Calculated properties

r2SCAN+rVV10 predicts that a film of fcc Cu(100) on tetragonal Pb2ZrTiO6(110) [perovskite (100)] has a shortest distance across of 2.06 Å and an interface dipole of 1.58 eV.

r2SCAN+rVV10 gives a film of monoclinic Y2MoO6(010) on cubic BP(110) a work of separation of 1.90 J/m², a shortest distance across of 1.42 Å and an interface dipole of -0.907 eV.

r2SCAN+rVV10 predicts that C12H26Br2N2O2 (P-1) has a volume of 8.6 Å³/atom. In the lab, C12H26Br2N2O2 (P-1) shows a volume of 9.04 Å³/atom (173 K, diffraction).

r2SCAN predicts that Ac2MgGa7 (P-4m2) has a colour CIELAB (L*) of 82, a colour CIELAB (a*) of 0.00, a colour CIELAB (b*) of -1 and a colour CIELAB (C*) of 1.

r2SCAN gives Mg5TiIr6 (Immm) a reflectance (450 nm) of 51 %, a reflectance (550 nm) of 52 %, a reflectance (633 nm) of 49 % and a reflectance (650 nm) of 48 %.

HSE06 gives CoTa2F12 (P-1) an electronic permittivity of 2.27, a refractive index of 1.51, a birefringence of 0.008, a reflectance below the gap of 0.041 and an electronic polarisability of 13.9 Å³ per formula unit.

r2SCAN predicts that UCm6O12 (R-3) has a volume of 15.4 Å³/atom.

r2SCAN predicts that Cu2ZnTiSe4 (I-42m) has a net magnetic moment of 0.00 μB/atom.

PBEsol predicts that Zr4RhIn (P4/mmm) (remark: without LO-TO splitting) has a highest zone-center phonon frequency of 215 cm-1.

PBEsol gives BaRa2Ga3Si3H3 (R3) a mean electron effective mass of 0.24 m_e.

r2SCAN predicts that Ti4Ir2Pt3 (C2/m) has a site moments (Ir) of -0.03 μB.

r2SCAN predicts that a neutral Sr vacancy in Sr3Cu4Ag4 (Immm) (Sr-rich) has a formation energy of 2.50 eV.

HSE06 predicts that a sulfur-site vacancy (VS) in zincblende ZnS has a transition level above valence band (+2/0) of 1.62 eV, a transition level below conduction band (+2/0) of 1.75 eV, a transition level above valence band (0/-1) of 3.10 eV, a transition level below conduction band (0/-1) of 0.27 eV, a transition level above valence band (-1/-2) of 3.14 eV and a transition level below conduction band (-1/-2) of 0.24 eV.

HSE06 gives KAgPuSe3 (Cmcm) a calculated least direct gap of 1.14 eV.

DSH gives ZrO2 (P42/nmc) a calculated smallest direct gap of 6.655 eV. As measured, ZrO2 (tetragonal, P42/nmc) has a smallest direct gap of 5.87 eV (film, nanostructure, 5 nm layers in Al2O3 nanolaminate, Al2O3 absorption subtracted, optical transmission and reflection).

r2SCAN gives Hg2Zn3SSe4 (R3m) (at the lattice parameters of Cd2Zn3SSe4) a mean electron effective mass of 0.06 m_e.

PBEsol gives Ga6SbAs5 (Cm) a shear modulus (Hill average) of 37.85 GPa, a Young's modulus (Hill average) of 94.09 GPa, a highest zone-centre vibration of the computed cell of 264.8 cm⁻¹, an energy of mixing from GaSb and GaAs in the R-3m structure of 9.447 meV/atom, a Poisson's ratio (Hill average) of 0.243 and a Vickers hardness (empirical estimate) of 5.716 GPa.

r2SCAN predicts that KSc2BiO6 (R3) (P = 8 GPa) (remark: without LO-TO splitting) has a highest zone-center phonon frequency of 727 cm-1.

r2SCAN+rVV10 predicts that the (010) surface of MgCrO4 (Cmcm) (no spin) has a surface energy of 0.84 J/m2.

HSE06 predicts that Tb4FeCr3O12 (P-1) (remark: 4f levels left out) has a calculated least direct gap of 3.20 eV and a calculated band gap with spin-orbit coupling of 3.14 eV.

r2SCAN predicts that La2GeSi (Amm2) has a field gradient Vzz (Ge) of -10.7 ×10²¹ V/m², a field gradient's asymmetry (Ge) of 0.54, a quadrupole coupling size (Ge) of 50.9 MHz, a highest NQR line (Ge) of 8.29 MHz, a field gradient Vzz (Si) of -3.59 ×10²¹ V/m² and a field gradient's asymmetry (Si) of 0.78.

r2SCAN+rVV10 predicts that RbAuS (Cmcm) has an isochoric specific heat at 298 K of 0.226 J/(g K).

r2SCAN+rVV10 predicts that Si2C3H6Cl4 (P-1) has a volume of 15.3 Å³/atom. When it is measured, the volume is 15.90 Å³/atom (293 K, diffraction).

r2SCAN gives La3Pd13B2 (P6/mmm) an elastic constant (C11) of 218 GPa, an elastic constant (C12) of 110 GPa, an elastic constant (C13) of 88.7 GPa, an elastic constant (C33) of 244 GPa and an elastic constant (C44) of 40.7 GPa.

r2SCAN gives La2CdPdO6 (P21/c) an electron mass (along b) of 1.5 m_e, an electron mass (at 11° from the normal to the ab plane) of 1.6 m_e and an electron mass (at 11° from a) of 2.1 m_e.

r2SCAN gives interstitial sulfur (S_i) in NaGaO2 (Pbca) a binding energy of one added S atom of -2.01 eV, a volume that one added S atom takes up of 21.9 Å³ and a change of the cell's net moment with one S atom added of 0.00 μB.

r2SCAN+rVV10 shifted to the HSE06 gap gives LiBaPuTe3 (Cmcm) a calculated onset above band gap of 0.62 eV, an onset of direct absorption at 10 per μm of 2.96 eV, a direct absorption at 589 nm of 0.014 per μm and an efficiency of an ideal solar cell 0.5 μm thick by direct absorption of 10.9 %.

r2SCAN+rVV10 predicts that Cu(111) on Ta-ended Ta2N(0001) (ε-Fe2N structure) has a work of separation of 4.39 J/m², a work of adhesion (at most twice the metal's surface energy) of 3.71 J/m², a contact angle of 0 degrees and a spacing of 2.17 Å.

r2SCAN+U shifted to the HSE06 gap predicts that BaCrV2O8 (P-3m1) has a refractive index at long wavelengths of 2.10, an electronic permittivity of 4.41, a refractive index at 589 nm of 2.22, a birefringence at long wavelengths of 0.056, a birefringence at 589 nm of 0.085 and an onset of direct absorption at 1 per μm of 2.93 eV.

r2SCAN gives Ti5Ir6In (Cmmm) an electrons per atom (filled shells, In 5p) of 2.5 and a band centre from the Fermi level (filled shells, In 5p) of -4.28 eV.

r2SCAN+rVV10 predicts that SmYGeBr2 (P3m1) has a formation energy of -1.69 eV/atom.

HSE06 predicts that the Hf3Ir2RhAl3 (10-10) surface (P-62m) (film thickness 12.4 Å) has a work function of 4.24 eV.